Experimental results

| formula | volume of the conventional unit cell [Å³], measured |
|---|---|
| Cs2(AuBr2)(AuCl4) (tetragonal distorted perovskite, I4/mmm, Z = 2, powder X-ray diffraction) | 627 |
| Au6Hg5 (hexagonal, P63/mcm, 22 atoms per cell, in equilibrium with Hg, Guinier X-ray diffraction) | 430 |
| NaFeBP2O11 (P6122, Z = 6, 293 K, diffraction) | 1230 |
| TaMn2 (MgZn2 type (C14), P63/mmc, Z = 4) | 162 |
| Eu2Pb (Pnma, Z = 4, diffraction) | 426 |
| TbNi2P2 (I4/mmm, Z = 2, diffraction) | 140 |
| BaTiO3 (perovskite (E2_1), Pm-3m, 5 atoms per cell, indexed as cubic perovskite type) | 63 |
| Ag3AuTe2 (cubic petzite, I4132, Z = 8, 300 K, synchrotron powder XRD) | 1120 |
| K2Mn2S3O12 (P213, 76 atoms per cell, diffraction) | 1030 |
| ThH6C2NF5 (P21/c, 60 atoms per cell, 150 K, diffraction) | 560 |
| Cu6Zn3As4S12 (nowackiite, R3, hexagonal axes, Z = 3, single crystal) | 1430 |
| TiMg2O4 (H1_1 (spinel type), Fd-3m, Z = 8, diffraction) | 603 |
| Mn (I-43m, 58 atoms per cell, polycrystal, 295 K, X-ray diffraction) | 707 |
| Zr5Si3 (Mn5Si3 type, P63/mcm, Z = 2) | 299 |
| GdFe2 (Fd-3m, Z = 8, as prepared, not degassed, possible hydrogen contamination) | 400 |
| ScH10N3O14 (P-1, Z = 2, 173 K, diffraction) | 569 |
| Mg17Al12 (α-Mn type (A12), I-43m, Z = 2) | 1160 |
| FeAg3(CN)6 (P-31m, 16 atoms per cell, 295 K, powder X-ray diffraction) | 310 |
| Eu2Si3Pd (P6/mmm, 12 atoms per cell, diffraction) | 261 |
| Bi4Te3 (pilsenite, R-3m, hexagonal axes, Z = 3) | 719 |
| ZnH6C2N4O4 (Pc, 34 atoms per cell, diffraction) | 296 |
| MgO (periclase, Fm-3m, 8 atoms per cell, powder, from nitrate calcined at 700 C, 90 nm crystallites) | 75 |
| Si (Cmcm, 24 atoms per cell, powder X-ray diffraction) | 516 |
| PbLi (bcc, Pm-3m, 2 atoms per cell, 502 K, X-ray diffraction) | 45 |
| PdS (PdS type, P42/m, Z = 8) | 275 |
| MgI2 (hexagonal, P-3m1, 3 atoms per cell) | 103 |
| CoS2 (Pa-3, 12 atoms per cell, single crystal) | 170 |
| Cs3Ga2F9 (Cs3Fe2F9 type, P63/mmc, 28 atoms per cell) | 510 |
| NaAuF4 (I4/mcm, Z = 4, diffraction) | 334 |
| Pb5(PO4)3Cl (apatite, P63/m, Z = 2) | 634 |
| U3O8 (C222, Z = 2, diffraction) | 332 |
| RbCuC2 (P42/mmc, 8 atoms per cell, diffraction) | 201 |